DFT results

We ran PBE on strontium monobromide (SrBr) (Fm-3m) and found that its formation energy from the elements is -1.33 eV/atom. When hcp zinc (P6_3/mmc) is calculated with r2SCAN, the mean density of states in a window of roughly ±0.2 eV centred on E_F is 0.178 states/eV per atom, the mean magnitude of the group velocity on the Fermi surface is 14.46 10⁵ m/s, the orientationally averaged unscreened plasma frequency is 9.177 eV, the intraband plasma frequency ω_p (E ∥ ab) is 8.067 eV, the bare c-axis plasma frequency ω_p,c is 11.07 eV and the (ρλ)_avg over directions is 9.610 10⁻¹⁶ Ω m². When Zn (P63/mmc) is measured, the plasma energy is 10 eV. When rock-salt strontium selenide is calculated with LDA, the calculated E_g (direct) is 2.772 eV. Experiment gives it a smallest direct gap of 4.47 eV (NaCl structure, 2 K, at X). We ran HSE06@PBE on CdHgBr2I2 (Pmm2) and found that its calculated E_g (direct) is 2.361 eV. When anhydrite (calcium sulphate) is calculated with PBEsol, the volume is 12.6 Å³/atom. In experiments on it, the volume is 12.73 Å³/atom (diffraction). When Fe4CoPtNi2 (P4/mmm) is calculated with EAM (force field), the lowest zone-center optical phonon frequency (negative if imaginary) is 106.0 cm⁻¹. We ran r2SCAN with spin-orbit coupling on Bi2SeS2 (Pnma) and found that its VB-edge spin splitting Δ_v from r2SCAN is 0.000 meV, its Rashba parameter at the VBM (r2SCAN) is 0.00 eV Å, its r2SCAN spin splitting at the conduction band minimum is 0.000 meV, its r2SCAN Rashba coefficient α_R at the CBM is 0.00 eV Å and its r2SCAN VBM valley splitting is 0.000 meV. We ran r2SCAN on PtGeSe (P2_13) and found that its optical dielectric constant is 20.22, its frequency of the lowest-lying optical mode is 102 cm⁻¹, its ω_max(Γ) with LO–TO splitting is 254 cm⁻¹, its highest principal index of refraction is 4.50 and its mean Born effective charge Z* of platinum is -2.72 e.